DFT results

With r²SCAN+U+rVV10, we obtain for MnNbF6 in P-1 a calculated min. direct gap of 0.86 eV.
Calculations on CuAu-type In0.5Ga0.5P (under biaxial strain of +3% in the (001) plane) with DFT (PBEsol) yield a cell volume per atom of 23.2 Å³/atom.
Calculations on Cs4UO5 in I4 with HSE06 hybrid DFT yield a calculated min. direct gap of 3.96 eV.
With r2SCAN meta-GGA, we obtain for NbTc in Fd-3m a magnetization M of 0.00 μB per atom.
Calculations on BaGe(BO3)2 in R-3 with DFT (PBE) yield a formation energy from the elements of -2.35 eV atom⁻¹.
Calculations on cubic LaH3 with r²SCAN+rVV10 yield a formation energy from the elements of -0.70 eV atom⁻¹.
Calculations on 1T-MoS2 with r²SCAN+rVV10, from the Fermi surface yield a mean plasma frequency of 3.31 eV.
With optB88-vdW, we obtain for zinc-blende ZnS a cell volume per atom of 20.4 Å³/atom. When it is measured, the volume is 19.84 Å³/atom (diffraction).
With PET-OMAD-S (machine-learned potential), we obtain for SrCd2Si2 in I4/mmm a K0 of 60 GPa.
With r²SCAN+U+rVV10, we obtain for Cs2MnTiBr6 in P4/mmm a crystal density of 4.50 g/cm³ and a signed distance to the hull of all other phases (positive above) of 30 meV per atom.
With r²SCAN+D4, we obtain for SbCO2I3 in R32 a cell volume per atom of 30.8 Å³/atom.
Calculations on K6HCl3 in P3m1 with r2SCAN meta-GGA yield a transparency bandwidth above the lowest plasmon energy of 3.25 eV, a width of the photon-energy range with indefinite permittivity of 0.46 eV, a C* of 84, a lightness in CIE L*a*b* colour space of 53, a color coordinate a* of 16 and a b* component in CIE L*a*b* color space of 82.
With r²SCAN+rVV10, we obtain for CrB-type HfAl a crystal density of 9.15 g/cm³, a signed distance to the hull of all other phases (positive above) of 22 meV per atom, a cohesive energy of 5.67 eV atom⁻¹ and a density of states at the Fermi energy of 0.50 per eV per atom. Experiment gives it a density of 9.042 g/cm³ (X-ray).
With r²SCAN+D3(BJ), we obtain for a sheet of WSSe in P-3m1 (4 layers) a surface electron affinity of 3.58 eV.
Calculations on beta-tin Si with DFT (PBEsol) yield a crystal density of 3.106 g/cm³, a mean distance to the closest neighbouring atom of 2.488 angstrom, an a-axis length of 4.802 angstrom, a lattice parameter c of 2.605 angstrom and an average distance from the Si site to its 6 nearest neighbors of 2.527 angstrom. In experiments on Si (cubic, Fd-3m), the density is 2300 kg/m³.
Calculations on K4Ca2Sb2Te in I4/mmm with r²SCAN+rVV10 yield a crystal density of 2.74 g/cm³, a signed distance to the hull of all other phases (positive above) of 23 meV per atom and a cohesive energy of 2.84 eV atom⁻¹.
With r2SCAN meta-GGA, we obtain for DyNiSb in F-43m a cell volume per atom of 20.9 Å³/atom. When DyNiSb (F-43m) is measured, the volume is 20.92 Å³/atom (diffraction).
Calculations on Ti3O5F in P4/mmm (wavelength: 633, thickness: 10) with DFT (PBEsol) yield a lowest plasma energy ħω_p over all polarisations of 0.55 eV, a transparency bandwidth above the lowest plasmon energy of 0.97 eV, an optical reflectance for 633 nm light of 10 %, a localized surface plasmon resonance quality factor −ε1/ε2 at 633 nm of 0.00, a lightness in CIE L*a*b* colour space of 44 and a color coordinate a* of -2.
With DFT (PBEsol), we obtain for AlB2-type ZrB2 in P6/mmm (at 10 GPa) a K0 of 289 GPa. As measured, ZrB2 (AlB2 type, P6/mmm) at ambient pressure has a bulk modulus of 215 GPa.
Calculations on ordered GeSe0.5S0.5 in Pmc2_1 with r²SCAN+D4 yield a magnetization M of 0.00 μB per atom.
Calculations on PrPd6Si4 in P-6m2 with r2SCAN meta-GGA yield a crystal density of 8.62 g/cm³, a signed distance to the hull of all other phases (positive above) of 22 meV per atom and a density of states at the Fermi energy of 0.42 per eV per atom.
With r2SCAN meta-GGA, we obtain for Na2Ga2O3 in C2/m a formation energy from the elements of -1.78 eV atom⁻¹.
With r2SCAN meta-GGA, we obtain for ZrFeSi in Pnma (no spin) a crystal density of 6.58 g/cm³, a cohesive energy of 5.63 eV atom⁻¹ and a density of states at the Fermi energy of 0.32 per eV per atom.
With DFT (PBEsol), we obtain for fcc Ca a DOS within ~0.4 eV of EF of 1.169 states/eV per atom, a Hill-averaged shear modulus GH of 8.32 GPa, a modulus of elasticity (Hill average) of 21.63 GPa, a c11 of 22.96 GPa, a c12 of 15.51 GPa and a c44 of 14.13 GPa. As measured, it has a shear modulus of 7.5 GPa (fcc), a Young's modulus of 20 GPa (fcc), a C11 of 28 GPa, a C12 of 18 GPa and a C44 of 16.3 GPa (fcc, single crystal, 295 K).